Crystal  Symmetry  System  Functional  Compression modulus [GPa]  experimental value
SnGaMg<sub>6</sub>  P4/mmm  -  DFT-r2SCAN  47  -
GaSbO<sub>2</sub>  P6<sub>3</sub>/mmc  -  DFT-r2SCAN  150  -
PuB<sub>2</sub>C  R-3m  -  DFT-r2SCAN  160  -
RaHfN2  P4/nmm  -  DFT-r2SCAN  103  -
V2Mn3Al  P-3m1  -  DFT-r2SCAN  99  -
InAl2F9  P321  -  DFT-r2SCAN  27  -
Lu<sub>4</sub>Ba<sub>3</sub>O<sub>9</sub>  R3  -  DFT-r2SCAN  120  -
Ba3Ga2N4  Pnna  -  DFT-r2SCAN  80  -
copper(I) chloride  F-43m  on the lattice of CuBr  DFT-PBEsol  24  CuCl (F-43m): bulk modulus 38.1 GPa (powder, high-pressure neutron diffraction)
Hf<sub>2</sub>LaMg<sub>3</sub>  P4/mmm  -  DFT-PBEsol  58  -
GaRuMg  I4mm  -  SevenNet-0 (machine-learned potential)  80  -
zircon-type scandium vanadate  I4<sub>1</sub>/amd  -  DFT-r2SCAN  165  bulk modulus 178 GPa (zircon, 300 K, high-pressure powder XRD)